Calculated properties

| Crystal | Space group | System | expt. | Functional | Remark | Result |
|---|---|---|---|---|---|---|
| Sc6Au5In | Immm | - | - | DFT-r2SCAN | - | zz component of the In electric-field-gradient tensor in its principal axis system 2.27 ×10²¹ V/m²; (V<sub>xx</sub> − V<sub>yy</sub>)/V<sub>zz</sub> at the In site 0.01; magnitude of C<sub>Q</sub>(In) 42.4 MHz; highest NQR transition frequency for In 7.07 MHz |
| (103)-oriented YCu<sub>2</sub>Ge<sub>2</sub> surface | I4/mmm, #139 | top layer Cu, then Ge | - | DFT-r2SCAN | - | E<sub>surf</sub> 1.05 J m⁻² |
| La<sub>3</sub>Au<sub>4</sub>Ge<sub>4</sub> | Immm, #71 | - | - | DFT-r2SCAN | - | La 5d contribution to N(E<sub>F</sub>) in states per eV per La atom 0.58; La 4f contribution to N(E<sub>F</sub>) in states per eV per La atom 0.066; Au 5d contribution to N(E<sub>F</sub>) in states per eV per Au atom 0.084; Ge 4s contribution to N(E<sub>F</sub>) in states per eV per Ge atom 0.016; Ge 4p contribution to N(E<sub>F</sub>) in states per eV per Ge atom 0.24 |
| Pb<sub>3</sub>Te<sub>2</sub>Br<sub>2</sub> | C2/m, #12 | - | - | MS1 | - | orientationally averaged effective hole mass (harmonic average) 0.306 m_0 |
| β-gallium oxyhydroxide | - | - | GaO(OH) (Pnma): formation enthalpy -705.1 kJ/mol (powder, from solubility measurements and heat-capacity entropy) | HSE06+D3 | - | E<sub>f</sub> -1.68 eV atom⁻¹ |
| Ba3YSn2O9 | P-3m1 | - | - | DFT-r2SCAN | - | net spin moment μ<sub>S</sub> from a spin-orbit calculation 1.00 μB per formula unit |
| tantalum disulfide | R-3m, #166 | - | a = 3.32 Å (γ, C19 type, X-ray diffraction); TaS2 (phase not stated): density 6.86 g/cm³ | r2SCAN+D3(BJ) | - | length of lattice vector a 3.363 Å; unit-cell parameter c 35.88 Å; calculated density 6.947 g/cm³; mean NN distance 2.465 Å; shortest Ta–neighbor distance in the first coordination shell 2.465 Å; distance from Ta to its farthest first-shell neighbor 2.465 Å |
| (001)-oriented Ti<sub>2</sub>Rh surface | Cmcm, #63 | 8.7 Å thick | - | DFT-r2SCAN | - | mean NN distance 2.590 Å; z<sub>max</sub> − z<sub>min</sub> of the slab's atomic positions 6.766 Å; minimum nearest-neighbour distance 2.508 Å |
| SrIn<sub>4</sub> | I4/mmm, #139 | - | - | DFT-r2SCAN | - | bulk modulus 41 GPa |
| Ga<sub>8</sub>O<sub>5</sub>(BO<sub>4</sub>)(BO<sub>3</sub>)<sub>3</sub> | Cm, #8 | - | - | DFT-r2SCAN | - | second-order elastic constant C<sub>44</sub> 75.8 GPa; second-order elastic constant C<sub>55</sub> 75.9 GPa; second-order elastic constant C<sub>66</sub> 77.0 GPa; second-order elastic constant C<sub>15</sub> 0.3 GPa; second-order elastic constant C<sub>25</sub> 4.0 GPa; second-order elastic constant C<sub>35</sub> -0.2 GPa |
| Gd<sub>3</sub>In | Pm-3m, #221 | - | - | DFT-r2SCAN | - | bare conduction-electron plasma energy E<sub>p</sub> 2.97 eV; lowest plasmon energy 12.46 eV; plasmonic FOM (−Re ε/Im ε) at 633 nm 0.35; solar absorptance of an opaque sample 43 %; visible transmittance T<sub>vis</sub> at a film thickness of 10 nm 31 %; average interband dielectric loss factor ε″ over the 800–2500 nm band 34 |
| TiRhPd2 | P4/mmm | - | - | DFT-r2SCAN | - | incompressibility 215 GPa |
| TaCoRuZn | F-43m, #216 | - | - | DFT-r2SCAN | - | logarithmic derivative of the magnetic moment with respect to volume 15.6; bulk modulus 219 GPa |
| Cd<sub>2</sub>SnGeP<sub>4</sub> | I-4, #82 | neutral Sn vacancy, Sn-rich conditions | - | DFT-r2SCAN | ends as P on Sn's site beside a vacancy of P | formation energy E<sub>f</sub> 2.04 eV |
| CaLaRh<sub>4</sub>In<sub>2</sub> | P-6m2, #187 | - | - | DFT-r2SCAN | - | ω<sub>p</sub> 3.27 eV; RMS Fermi velocity 3.97 ×10⁵ m/s; bulk resistivity × electron mean free path 19.7 ×10⁻¹⁶ Ω m²; lowest free-carrier plasma energy 2.70 eV; ħω_p (max) 3.52 eV; ρ<sub>0λ</sub> along the best axis 17.8 ×10⁻¹⁶ Ω m² |
| HfCo2Zn | P4/mmm | - | - | DFT-r2SCAN | - | σ<sub>abs</sub>/V for a small spherical nanoparticle in water at λ = 400–700 nm 12 μm²/μm³; σ<sub>abs</sub>/V for a small spherical nanoparticle in water at λ = 700–1350 nm 4.0 μm²/μm³ |
| V<sub>10</sub>InGa | C2/m, #12 | - | - | DFT-r2SCAN | - | avg. distance from In to its 14 NNs 2.848 Å; avg. distance from Ga to its 14 NNs 2.829 Å |
| InCr<sub>2</sub>W<sub>2</sub>O<sub>3</sub>F<sub>9</sub> | R32, #155 | - | - | r2SCAN+U | - | calculated density 5.86 g/cm³; signed distance to the hull of all other phases (positive above) 170 meV per atom |
| LaSnBi | Cmcm, #63 | - | - | r2SCAN+rVV10 | - | Re(ε) at 633 nm 0.99; ε<sub>2</sub> at 633 nm 13 |
| calcium chromate | Cmcm, #63 | holes | - | HSE06 with spin–orbit coupling | - | maximum S²σ/τ at 300 K 16 ×10¹⁰ W/(m K² s); maximum S²σ/τ at 600 K 30 ×10¹⁰ W/(m K² s); maximum S²σ/τ at 900 K 37 ×10¹⁰ W/(m K² s) |
| Pa<sub>2</sub>Os<sub>3</sub>Si | R-3m, #166 | - | - | DFT-r2SCAN | - | intensity reflection coefficient at 450 nm 61 %; intensity reflection coefficient at 550 nm 60 %; intensity reflection coefficient at 633 nm 62 %; intensity reflection coefficient at 650 nm 62 % |
| CsOH·3H<sub>2</sub>O | P2<sub>1</sub>/c, #14 | O vacancy, Wyckoff 4e, x = 0.3, y = 0.53, z = 0.11 | - | r2SCAN+rVV10 with HSE06 band edges | further charges may be stable | (0/+2) transition level above the valence band 3.91 eV; (0/+2) transition level below the conduction band 2.60 eV |
| Nb2RhAl3 | P63/mmc | - | - | DFT-r2SCAN | - | reflectance trough wavelength 560 nm; reflectivity at the dip 49 % |
| Al<sub>5</sub>Bi<sub>3</sub>Se<sub>3</sub> | Pmm2, #25 | - | - | DFT-HSE06 | - | E<sub>f</sub> -0.41 eV atom⁻¹ |
| Ti<sub>5</sub>NbIn<sub>4</sub> | P4/mmm, #123 | - | - | DFT-r2SCAN | - | worst-axis ρ<sub>0λ</sub> 186 ×10⁻¹⁶ Ω m²; current spin polarisation P -11 % |
| PtCu14Au | Amm2 | - | - | DFT-r2SCAN | - | Pt 5d PDOS per atom integrated over occupied states 9.2; occupied Pt 5d band centre relative to E<sub>F</sub> -3.45 eV; Cu 3d PDOS per atom integrated over occupied states 9.8; occupied Cu 3d band centre relative to E<sub>F</sub> -2.83 eV; Au 5d PDOS per atom integrated over occupied states 9.7; occupied Au 5d band centre relative to E<sub>F</sub> -5.36 eV |
| pyrite-type rhodium disulfide | - | - | - | DFT-r2SCAN | - | mean Rh spin magnetic moment including the spin polarization it induces 0.45 μ_B |
| VMn<sub>2</sub>Co<sub>5</sub> | I4/mmm, #139 | - | - | DFT-r2SCAN | - | zz component of the V electric-field-gradient tensor in its principal axis system 0.57 ×10²¹ V/m²; (V<sub>xx</sub> − V<sub>yy</sub>)/V<sub>zz</sub> at the V site 0.00; magnitude of C<sub>Q</sub>(V) 0.718 MHz; highest NQR transition frequency for V 0.154 MHz; zz component of the Mn electric-field-gradient tensor in its principal axis system 0.64 ×10²¹ V/m²; (V<sub>xx</sub> − V<sub>yy</sub>)/V<sub>zz</sub> at the Mn site 0.00 |
| CuCo4GaS8 | F-43m | at 300 K | - | DFT-r2SCAN | - | phonon frequency below which 50% of the heat is carried 67 cm-1; phonon frequency below which 90% of the heat is carried 159 cm-1 |
| YPtAu<sub>4</sub> | F-43m, #216 | - | - | r2SCAN-L | - | near-Fermi-level density of states (DOS, window half-width ≈ 0.2 eV) 0.574 states/eV per atom |
| Rb<sub>3</sub>RhH<sub>6</sub> | Fm-3m, #225 | - | - | TASK | - | electron effective mass m* 0.63 m_0 |
| (010)-oriented strontium titanate surface | Ima2, #46 | - | - | DFT-r2SCAN | - | E<sub>surf</sub> 1.17 J m⁻² |